First-principles data

With r2SCAN+rVV10, we obtain for K4OBr2 [I4/mmm] an atomic volume of 30.4 A^3/atom. Measurements on K4OBr2 (I4/mmm) find a volume of 31.25 Å³/atom (diffraction).